Experimental results

[experimental] SrAgAs (P63/mmc, 6 atoms per cell, powder XRD): unit cell volume = 147.2 Å³, or 24.54 Å³ per atom
[experimental] C21H14O2Se (P1, Z = 1, 293 K, diffraction): unit cell volume = 416.4 Å³, or 10.96 Å³ per atom
[experimental] Co2MnSn (L21, Fm-3m, Z = 4, 298 K): unit cell volume = 216 Å³, or 13.50 Å³ per atom
[experimental] Ni6Mo6C (Fd-3m, 104 atoms per cell, powder, 295 K, X-ray diffraction): unit cell volume = 1293 Å³, or 12.43 Å³ per atom
[experimental] CuH6C4N3 (Iba2, Z = 12, 293 K, diffraction): unit cell volume = 1609 Å³, or 9.58 Å³ per atom
[experimental] Tm2Ge2O7 (P41212, Z = 4, diffraction): unit cell volume = 562.3 Å³, or 12.78 Å³ per atom
[experimental] CoGeTe (Pbca, 24 atoms per cell, cell quoted from ICSD 419780): unit cell volume = 429.6 Å³, or 17.90 Å³ per atom
[experimental] C3O5N5F (P21/c, Z = 4, 150 K, diffraction): unit cell volume = 709.6 Å³, or 12.67 Å³ per atom
[experimental] Na2Mg(NH2BH3)4 (I41/a, 124 atoms per cell): unit cell volume = 1100 Å³, or 8.87 Å³ per atom
[experimental] ZnMn2O4 (hetaerolite, I41/amd, Z = 4): unit cell volume = 303.2 Å³, or 10.83 Å³ per atom
[experimental] Ba3Cu3Sc4O12 (tetragonal, I4/mcm, Z = 4, 300 K, neutron powder diffraction): unit cell volume = 1194 Å³, or 13.56 Å³ per atom
[experimental] DyCo4B4 (P42/nmc, Z = 2, 298 K): unit cell volume = 177.2 Å³, or 9.84 Å³ per atom
[experimental] Sr (hcp, P63/mmc, 2 atoms per cell, 521 K, at the fcc-hcp transition): unit cell volume = 114.1 Å³, or 57.06 Å³ per atom
[experimental] Th (fcc, Fm-3m, 4 atoms per cell, 298 K): unit cell volume = 131.1 Å³, or 32.77 Å³ per atom
[experimental] NbCoSn (F-43m, Z = 4, diffraction): unit cell volume = 210.3 Å³, or 17.53 Å³ per atom
[experimental] SmSi3Pt5 (P63/m, Z = 6, diffraction): unit cell volume = 868.6 Å³, or 16.09 Å³ per atom
[experimental] C5H5N9 (P-1, Z = 2, 293 K, diffraction): unit cell volume = 403.8 Å³, or 10.63 Å³ per atom
[experimental] BaTiO3 (Amm2, Z = 2, neutron diffraction): unit cell volume = 128.7 Å³, or 12.87 Å³ per atom
[experimental] SmPtGe (Pmmn, Z = 8, X-ray diffraction): unit cell volume = 475.4 Å³, or 19.81 Å³ per atom
[experimental] HC2NCl (P21/c, 40 atoms per cell, 294 K, diffraction): unit cell volume = 581.7 Å³, or 14.54 Å³ per atom
[experimental] Ce2O3 (D5_2 type, P-3m1, Z = 1): unit cell volume = 79.69 Å³, or 15.94 Å³ per atom
[experimental] LaEuI4 (C2/c, 24 atoms per cell, diffraction): unit cell volume = 917.2 Å³, or 38.22 Å³ per atom
[experimental] RbPbBr3 (Pnma, Z = 4): unit cell volume = 703.1 Å³, or 35.15 Å³ per atom
[experimental] Zr3Si (P42/n, Z = 8): unit cell volume = 660.6 Å³, or 20.65 Å³ per atom
[experimental] ZrSiPt (Pnma, Z = 4, 295 K, diffraction): unit cell volume = 194.1 Å³, or 16.17 Å³ per atom
[experimental] CaPb3 (L1_2, Pm-3m, 4 atoms per cell): unit cell volume = 116.9 Å³, or 29.23 Å³ per atom
[experimental] Al3Ni2 (P-3m1, Z = 1): unit cell volume = 69.14 Å³, or 13.83 Å³ per atom
[experimental] Zn2SiO4 (I-42d, 28 atoms per cell, diffraction structure refinement): unit cell volume = 317.3 Å³, or 11.33 Å³ per atom
[experimental] CsGaP3HO10 (C2, 32 atoms per cell, 295 K, diffraction): unit cell volume = 455.2 Å³, or 14.22 Å³ per atom
[experimental] H6C3O (P3221, 120 atoms per cell, 173 K, diffraction): unit cell volume = 969.5 Å³, or 8.08 Å³ per atom
[experimental] Rb3P3H5N (Pbca, Z = 8, 123 K, diffraction): unit cell volume = 1890 Å³, or 19.69 Å³ per atom
[experimental] SmOCl (PbFCl type, P4/nmm, 6 atoms per cell): unit cell volume = 106.6 Å³, or 17.76 Å³ per atom